Computed values

## Ba2GeO4 in Fddd
rigid-ion Morse (force field) results
shear modulus (VRH average): 10.49 GPa
Hill-averaged Young's modulus: 29.54 GPa
Poisson's ratio (Voigt–Reuss–Hill average): 0.408
polycrystalline longitudinal elastic wave velocity vl: 3.615 km/s
transverse acoustic velocity vT in polycrystalline form: 1.426 km/s
ΘD (elastic): 180.6 K

## triclinic Zn12SbAs7O24 in P1
DFT (PBEsol) results
shear modulus (VRH average): 15.22 GPa
Hill-averaged Young's modulus: 38.66 GPa
Γ-point frequency of the computational cell's topmost phonon branch: 787.4 cm^-1
alloy formation enthalpy from the P21/c parent compounds Zn3As2O6 and Zn3Sb2O6: 0.661 meV/atom
Poisson's ratio (Voigt–Reuss–Hill average): 0.270
polycrystalline longitudinal elastic wave velocity vl: 3.315 km/s

## hexagonal LaPtZn in P-6m2
PET-OMat-S (machine-learned potential) results
shear modulus (VRH average): 11.59 GPa
Hill-averaged Young's modulus: 33.24 GPa
C11: 125.5 GPa
C12: 118.6 GPa
C13: 50.66 GPa
C33: 98.19 GPa

## orthorhombic AlAsO4 in C222_1
SevenNet-l3i5+D3(BJ) (machine-learned potential) results
shear modulus (VRH average): 22.27 GPa
Hill-averaged Young's modulus: 45.88 GPa
Poisson's ratio (Voigt–Reuss–Hill average): 0.030
polycrystalline longitudinal elastic wave velocity vl: 3.832 km/s
transverse acoustic velocity vT in polycrystalline form: 2.667 km/s
ΘD (elastic): 352.5 K

## monoclinic InB2AlP4 in Pm
PET-OMat-S (machine-learned potential) results
shear modulus (VRH average): 55.51 GPa
Hill-averaged Young's modulus: 138.3 GPa
Γ-point frequency of the computational cell's topmost phonon branch: 704.8 cm^-1
Poisson's ratio (Voigt–Reuss–Hill average): 0.246
empirical Vickers hardness estimate: 8.381 GPa
polycrystalline longitudinal elastic wave velocity vl: 6.890 km/s

## trigonal Co2Pd7 in P-31m
EAM (force field) results
shear modulus (VRH average): 59.46 GPa
Hill-averaged Young's modulus: 162.5 GPa
C11: 297.6 GPa
C12: 163.1 GPa
C13: 145.1 GPa
C33: 320.0 GPa

## PoSbBr in P3m1
vdW-DF-cx results
shear modulus (VRH average): 18.29 GPa
Hill-averaged Young's modulus: 46.89 GPa
C11: 64.92 GPa
C12: 19.15 GPa
C13: 26.52 GPa

## orthorhombic Nb2Al3Pt3 in Pmmm, SL with (m, n) = (1, 1)
PET-MAD-S 1.6 (machine-learned potential) results
shear modulus (VRH average): 53.56 GPa
Hill-averaged Young's modulus: 146.7 GPa
Poisson's ratio (Voigt–Reuss–Hill average): 0.370
polycrystalline longitudinal elastic wave velocity vl: 4.771 km/s
transverse acoustic velocity vT in polycrystalline form: 2.169 km/s
ΘD (elastic): 291.7 K

## monoclinic SnPt2O6 in C2/m
SevenNet-l3i5+D3(BJ) (machine-learned potential) results
shear modulus (VRH average): 34.97 GPa
Hill-averaged Young's modulus: 89.33 GPa
Poisson's ratio (Voigt–Reuss–Hill average): 0.277

## tetragonal CaNiSi3 in I4mm
SevenNet-0 (machine-learned potential) results
shear modulus (VRH average): 23.18 GPa
Hill-averaged Young's modulus: 64.18 GPa
C11: 123.0 GPa
C12: 66.92 GPa
C13: 80.36 GPa
C33: 138.2 GPa

## tetragonal TiPtAuCu in I-4m2
EAM (force field) results
shear modulus (VRH average): 42.19 GPa
Hill-averaged Young's modulus: 116.9 GPa
C11: 197.1 GPa
C12: 159.9 GPa
C13: 152.9 GPa
C33: 199.9 GPa

## cubic CsTaF3 in Pm-3m
GAM results
shear modulus (VRH average): 7.22 GPa
Hill-averaged Young's modulus: 20.92 GPa
C11: 98.62 GPa
C12: 51.77 GPa
C44: 2.35 GPa
Poisson's ratio (Voigt–Reuss–Hill average): 0.448

## cubic Mg2Ge
vdW-DF-cx results
shear modulus (VRH average): 44.42 GPa
Hill-averaged Young's modulus: 103.9 GPa
C11: 113.2 GPa
C12: 21.95 GPa
C44: 43.62 GPa
measured: shear modulus 46.9 GPa (single crystal, isotropic average of measured single-crystal elastic constants), C11 117.9 GPa (sound velocities), C12 23 GPa (sound velocities), C44 46.5 GPa (sound velocities)

## orthorhombic Cd3Zn2SeTe4 in Imm2
Stillinger-Weber (force field) results
shear modulus (VRH average): 21.99 GPa
Hill-averaged Young's modulus: 57.46 GPa
Poisson's ratio (Voigt–Reuss–Hill average): 0.306
polycrystalline longitudinal elastic wave velocity vl: 3.692 km/s
transverse acoustic velocity vT in polycrystalline form: 1.951 km/s
ΘD (elastic): 208.1 K

## monoclinic Ba2V2Ni2AsP3 in C2
PET-OMat-S (machine-learned potential) results
shear modulus (VRH average): 32.54 GPa
Hill-averaged Young's modulus: 84.37 GPa
Γ-point frequency of the computational cell's topmost phonon branch: 376.8 cm^-1
alloy formation enthalpy from the I-4m2 parent compounds BaVNiP2 and BaVNiAs2: 1.969 meV/atom
Poisson's ratio (Voigt–Reuss–Hill average): 0.296
polycrystalline longitudinal elastic wave velocity vl: 4.528 km/s

## orthorhombic MnFe3Co3 in Fmm2
DFT (r2SCAN) results
remark: doubtful
shear modulus (VRH average): 97.69 GPa
Hill-averaged Young's modulus: 243.7 GPa
Poisson's ratio (Voigt–Reuss–Hill average): 0.247